formula & space group & method & E$_f$ [eV per atom] & measured \\
\hline
ThMn2Ge2 & I4/mmm & r2SCAN & -0.60 & - \\
potassium titanium sulfide KTiS$_2$ & P$\bar{3}$m1, No. 164 & WC & -1.57 & - \\
sodium iron fluoride NaFeF$_6$ & R$\bar{3}$, No. 148 & r²SCAN+U & -2.18 & - \\
P$_3$N$_3$Br$_8$Cl$_2$ & Cm, No. 8 & r²SCAN+D4 & -0.31 & - \\
sodium indium sulfide NaInS$_2$ & Pna2$_1$, No. 33 & r2SCAN & -1.07 & - \\
potassium peroxide & I4$_1$/acd, No. 142 & PBE & -1.04 & K2O2 (Cmce): formation enthalpy = -495.8 kJ/mol (298 K) \\
lithium technetium nitride Li$_2$TcN$_3$ & Cmc2$_1$, No. 36 & r2SCAN & -0.41 & - \\
CrO(SO4) & C2/c & r²SCAN+rVV10 & -1.72 & - \\
rubidium barium arsenide RbBaAs & P6$_3$/mmc, No. 194 & r2SCAN & -0.96 & - \\
RbMoO3F & P21/m & r2SCAN & -2.41 & - \\
NbWRhAl intermetallic & P4mm, No. 99 & PBEsol & -0.26 & - \\
CaSrTi2O6 & P4/mmm & SevenNet-l3i5 (machine-learned potential) & -3.11 & - \\
gold silver antimonide AuAg$_2$Sb & P3m1, No. 156 & PBEsol & 0.13 & - \\
La$_5$Mg$_3$ intermetallic & Cmmm, No. 65 & PBE & -0.03 & - \\
manganese chromium oxide MnCr$_2$O$_6$ & P$\bar{1}$, No. 2 & r²SCAN+U & -1.96 & - \\
K3OBr & Pm-3m & PBE & -1.33 & - \\
beryllium fluoride & P6/m, No. 175 & r²SCAN+rVV10 & -3.50 & BeF2 (P3121): formation enthalpy = -1027 kJ/mol (298 K, Kubaschewski thermochemical tables) \\
AlCu intermetallic & Pmmn, No. 59 & PBEsol & -0.16 & AlCu (C2/m): formation enthalpy = -9.5 kcal/mol, or -0.206 eV/atom (298 K) \\
LiScTe2 & P3m1 & r²SCAN+rVV10 & -1.34 & - \\
CaAu$_4$Cd$_2$ intermetallic & I4/mmm, No. 139 & r2SCAN & -0.49 & - \\
bismuth niobate & Pnc2, No. 30 & r2SCAN & -2.27 & - \\
thorium germanide Th$_3$Ge$_2$ & P4/mbm, No. 127 & r2SCAN & -0.75 & - \\
rubidium tetrabromoaurate & C2/c, No. 15 & PBE & -0.78 & RbAuBr4 (P21/c): formation enthalpy = -497.5 kJ/mol (isoperibol solution calorimetry) \\
potassium auride & R$\bar{3}$m, No. 166 & rev-vdW-DF2 & -0.26 & - \\
Rb2MnPdCl6 & P4/mmm & r²SCAN+U+rVV10 & -1.62 & - \\
cesium zirconium telluride CsZr$_2$Te$_3$ & P$\bar{6}$m2, No. 187 & r2SCAN & -1.05 & - \\
silver telluride AgTe$_3$ & P2$_1$/c, No. 14 & r2SCAN & 0.02 & - \\
Li$_3$YBi$_2$Se$_2$S$_4$ & C2/m, No. 12 & r²SCAN+D4 & -1.27 & - \\
AgAlGeTe4 & I-4 & r²SCAN+rVV10 & -0.25 & - \\
rock-salt AgCl & Fm-3m & PBEsol & -0.42 & formation enthalpy = -127 kJ/mol (298 K) \\
Cs$_2$LiAgPo$_2$ & Pmma, No. 51 & r²SCAN+rVV10 & -0.84 & - \\
CsK2CuO2 & P42/m & r2SCAN & -1.15 & - \\